First-principles data

1. Mn1 Rh3 Zr4 in No. 229: DFT-r2SCAN volume per atom 17 A^3/atom
2. Ir2 U1 Zn20 in No. 227: DFT-r2SCAN volume per atom 15 A^3/atom
3. Co3 Cu2 Fe3 in No. 65: DFT-PBEsol volume per atom 11 A^3/atom
4. Ga1 In2 N3 in No. 44: DFT-HSE06 volume per atom 14 A^3/atom
5. Mg4 O5 Zn1 in No. 166, +1.6% biaxial strain in the (0001) plane: PET-OMAD-S (machine-learned potential) volume per atom 10 A^3/atom
6. LTO La2NiO4: CHGNet 0.3.0 (machine-learned potential) volume per atom 14 A^3/atom; vs lab value: volume = 13.47 Å³/atom (diffraction)
7. B1 Ni4 Zn1 in No. 71: DFT-r2SCAN volume per atom 10 A^3/atom
8. B2 Co1 Eu2 O6 in No. 12: r²SCAN+U volume per atom 11 A^3/atom
9. Ag1 P1 S1 in No. 62, at 2 GPa: PET-OMat-S (machine-learned potential) volume per atom 21 A^3/atom
10. BaHCl in P4/nmm: r²SCAN+rVV10 volume per atom 23 A^3/atom; vs lab value: volume = 23.29 Å³/atom (diffraction)
11. Ca3 O6 Re1 in No. 14: DFT-r2SCAN volume per atom 13 A^3/atom
12. Cu8 In1 Mg3 in No. 160: DFT-r2SCAN volume per atom 14 A^3/atom
13. As1 Bi2 Y3 in No. 164: r²SCAN+rVV10 volume per atom 29 A^3/atom
14. (NH4)2Mn(SO4)F3 in P21/c: r²SCAN+U+rVV10 volume per atom 9 A^3/atom
15. rutile titanium(IV) oxide: TM volume per atom 11 A^3/atom; vs lab value: volume = 10.41 Å³/atom (diffraction)
16. Ge3 Pb4 Si1 in No. 160: DFT (LDA) volume per atom 29 A^3/atom
17. Cu1 Se2 Zn1 in No. 160: DFT-r2SCAN volume per atom 21 A^3/atom
18. O6 Pb1 Sn2 Sr1 in No. 146, -1.6% uniaxial strain along [0001]: SevenNet-0 (machine-learned potential) volume per atom 15 A^3/atom
19. O8 Os1 P2 Tl1 in No. 147: DFT-r2SCAN volume per atom 15 A^3/atom
20. wurtzite cadmium monosulfide: DFT-PBEsol volume per atom 25 A^3/atom; vs lab value: volume = 25.12 Å³/atom (diffraction)
21. Al1 O6 Sc3 in No. 146: MACE-MPA-0 (machine-learned potential) volume per atom 11 A^3/atom
22. Cd1 Hg1 S4 Zn2 in No. 121, +2% uniaxial strain along [001]: DFT-PBEsol volume per atom 22 A^3/atom
23. I4 In1 O12 Rb1 in No. 5: PET-OMAD-S (machine-learned potential) volume per atom 17 A^3/atom
24. In1 Ni2 U2 in No. 127: DFT-PBEsol volume per atom 18 A^3/atom